{"formula": "Mn₃Li₂Na₅Se₁₀", "sg": "C2/m", "xc": "r2SCAN", "theoretical density [g cm⁻³]": 4.26, "ΔE vs. competing phases [meV per atom]": 61, "energy of cohesion [eV per atom]": 3.14, "D(E_F) [per eV per atom]": 0.21}
{"formula": "PdBr₂F", "sg": "Immm", "xc": "r2SCAN+rVV10", "minimum plasma frequency over polarization directions [eV]": 1.95, "solar absorptivity of a planar surface [%]": 51, "−ε_1/ε_2 at 1550 nm": 2.18, "optical reflectivity at a wavelength of 1550 nm [%]": 44, "difference in reflectivity between polarization directions at a wavelength of 1550 nm [points]": 74}
{"formula": "NbTiC", "sg": "P3m1", "xc": "r2SCAN+rVV10", "theoretical density [g cm⁻³]": 6.26, "energy of cohesion [eV per atom]": 7.11, "D(E_F) [per eV per atom]": 0.56}
{"formula": "MoInSr₂O₆", "sg": "P2₁/c", "xc": "r2SCAN+U", "magnetization M [Bohr magnetons per atom]": 0.10}
{"formula": "rock-salt strontia", "sg": "Fm3̄m", "xc": "PBE+D3(BJ)", "isotropic aggregate V_P [km s⁻¹]": 5.802, "polycrystalline transverse sound velocity [km s⁻¹]": 3.428, "Debye temperature Θ_D from the average sound velocity [K]": 438.3, "expt.": "longitudinal speed of sound = 5.761 km/s (240 K, Hill average of single-crystal elastic constants), transverse speed of sound = 3.43 km/s (rock salt, polycrystal), Debye temperature = 438.5 K (rock salt, 296 K, from elastic constants, Hill average of single-crystal elastic constants, ultrasonic pulse)"}
{"formula": "K2NiF4-type Rb2MgF4", "sg": "I4/mmm", "xc": "DD-r2SCANH with spin-orbit coupling", "theoretical band gap [eV]": 12.22}
{"formula": "HO–Si(O)(O)–Si–NH₂ surface dimer under +1% strain", "xc": "r2SCAN ΔSCF with a full core hole", "O 1s core-level shift [eV]": 0.73, "Si 2p core-level shift of the left atom [eV]": 2.59, "Si 2p chemical shift for the right-hand atom [eV]": 0.79}
{"formula": "tantalum phosphide (TaP)", "sg": "P6₃/mmc", "xc": "r2SCAN", "remark": "doubtful", "density of electronic states g(E) within roughly 0.2 eV on either side of the Fermi level [states/eV per atom]": 0.564}
{"formula": "Heusler TiCo₂Ge", "xc": "r2SCAN", "magnetization M [Bohr magnetons per atom]": 0.50, "expt.": "saturation moment per atom = 0.4975 μB (polycrystal, 2 K, SQUID-VSM saturation magnetization)"}
{"formula": "C54 titanium disilicide", "case": "at 4 GPa", "xc": "PBE", "atomic volume [Å³/atom]": 13.8, "expt.": "TiSi2 (Fddd) at ambient pressure: volume = 14.14 Å³/atom (diffraction)"}
{"formula": "PtPdCl₄", "sg": "Pc", "case": "freestanding sheet, 2L", "xc": "LDA", "remark": "doubtful: it includes the strain energy of another functional's geometry", "cleavage energy [J m-2]": 0.22}
{"formula": "TlFeBr3", "sg": "Pnma", "xc": "r2SCAN+U+rVV10", "max. atomic moment [μ_B]": 3.61, "μ_0M [T]": 0.00, "energy by which FM order is favored over the best competing order [meV per magnetic atom]": -2}